{"compound": "MgNi6Si6", "space_group": "P6/mmm", "method": "DFT (r2SCAN)", "mean atomic volume [Å³/atom]": 11.9}
{"compound": "Ga₂HfO₅", "space_group": "C2/m", "method": "hybrid DFT (HSE06)", "mean atomic volume [Å³/atom]": 12.9}
{"compound": "ScCu₂Ag₂Sn", "space_group": "Imm2", "system": "superlattice, 1/1 stacking", "method": "DFT (PBEsol)", "mean atomic volume [Å³/atom]": 16.7}
{"compound": "TlFeO(CO₃)", "space_group": "Pnma", "method": "r2SCAN+U", "mean atomic volume [Å³/atom]": 13.1}
{"compound": "ZrRh₃Au₂", "space_group": "P3̄m1", "method": "DFT (r2SCAN)", "mean atomic volume [Å³/atom]": 16.0}
{"compound": "KS (dipotassium disulfide)", "space_group": "P6̄2m", "method": "optB88-vdW", "mean atomic volume [Å³/atom]": 30.3}
{"compound": "Y₃Ga", "space_group": "Pm3̄m", "method": "DFT-LDA", "mean atomic volume [Å³/atom]": 24.3}
{"compound": "NbIrSi", "space_group": "F-43m", "method": "hybrid DFT (HSE06)", "mean atomic volume [Å³/atom]": 17.1, "measured": "NbIrSi (Pnma): volume = 14.76 Å³/atom (diffraction)"}
{"compound": "Hg₃As₂I₂", "space_group": "C2/m", "system": "3 GPa", "method": "rVV10", "mean atomic volume [Å³/atom]": 29.7}
{"compound": "Ca2MnRh3Ge4", "space_group": "P-4m2", "method": "DFT (r2SCAN)", "mean atomic volume [Å³/atom]": 18.1}
{"compound": "ordered In₀.₈Al₀.₂As", "space_group": "I4̄m2", "method": "PET-OMAD-S (machine-learned potential)", "mean atomic volume [Å³/atom]": 27.1}
{"compound": "BaZnOSe", "space_group": "P63mc", "method": "r2SCAN+D3(BJ)", "mean atomic volume [Å³/atom]": 22.7}
{"compound": "Ba2SrO3", "space_group": "Immm", "system": "+1.5% uniaxial strain along [010]", "method": "rigid-ion Morse (force field)", "mean atomic volume [Å³/atom]": 19.7}
{"compound": "Tl₂InUS₄", "space_group": "P2/m", "method": "r2SCAN+rVV10", "mean atomic volume [Å³/atom]": 25.7}
{"compound": "MnNi2Zn", "space_group": "Fm-3m", "method": "DFT (r2SCAN)", "mean atomic volume [Å³/atom]": 11.9}
{"compound": "KInO2", "space_group": "R-3m", "method": "optB88-vdW", "mean atomic volume [Å³/atom]": 14.9}
{"compound": "C4H6N10", "space_group": "P21/c", "method": "r2SCAN+rVV10", "mean atomic volume [Å³/atom]": 8.8, "measured": "volume = 9.22 Å³/atom (193 K, diffraction)"}
{"compound": "Ta₂NbAu₆Ga₃", "space_group": "Cmmm", "method": "HSE03", "mean atomic volume [Å³/atom]": 17.1}
{"compound": "Ca₄NBiTe", "space_group": "Cmcm", "method": "PET-OMat-S (machine-learned potential)", "mean atomic volume [Å³/atom]": 27.0}
{"compound": "Sc5GaS4", "space_group": "I4/m", "method": "DFT (r2SCAN)", "mean atomic volume [Å³/atom]": 18.4}
{"compound": "Pd₄Ag₅", "space_group": "C2/m", "system": "ε_biax = -0.75% in the (001) plane", "method": "EAM (force field)", "mean atomic volume [Å³/atom]": 15.7}
{"compound": "Zr2Co2BiSb", "space_group": "P-4m2", "system": "2 + 2 superlattice", "method": "PET-OMat-S (machine-learned potential)", "mean atomic volume [Å³/atom]": 19.5}
{"compound": "SrFe₂Cl₈", "space_group": "C2/c", "method": "r2SCAN+U+rVV10", "mean atomic volume [Å³/atom]": 27.8}
{"compound": "AlBN₂", "space_group": "Cm", "system": "ε_biax = +0.5% in the (010) plane", "method": "DFT-LDA", "mean atomic volume [Å³/atom]": 8.5}
{"compound": "In₇Br₉", "space_group": "Pa3̄", "method": "r2SCAN+rVV10", "mean atomic volume [Å³/atom]": 30.9}
{"compound": "Y₂Zn₂Al", "space_group": "Cmmm", "method": "DFT (r2SCAN)", "mean atomic volume [Å³/atom]": 21.3}
{"compound": "BSeF", "space_group": "P2₁/m", "method": "r2SCAN+rVV10", "mean atomic volume [Å³/atom]": 16.6}
{"compound": "CaCuO₂", "space_group": "Cmmm", "system": "+1.5% [001] uniaxial strain", "method": "DFT (r2SCAN)", "mean atomic volume [Å³/atom]": 11.8}
{"compound": "BaCu", "space_group": "P6₃/mmc", "method": "r2SCAN+rVV10", "mean atomic volume [Å³/atom]": 34.8}
{"compound": "ordered Ba₀.₅Sr₀.₅In₀.₇₅Ga₀.₂₅Al", "space_group": "I4mm", "method": "DFT (PBEsol)", "mean atomic volume [Å³/atom]": 28.2}
{"compound": "ordered In₀.₈Al₀.₂As₀.₄Sb₀.₆", "space_group": "Cm", "method": "GAM", "mean atomic volume [Å³/atom]": 33.7}
{"compound": "CsCu₂Al₃O₆", "space_group": "P2₁/m", "method": "DFT (r2SCAN)", "mean atomic volume [Å³/atom]": 14.0}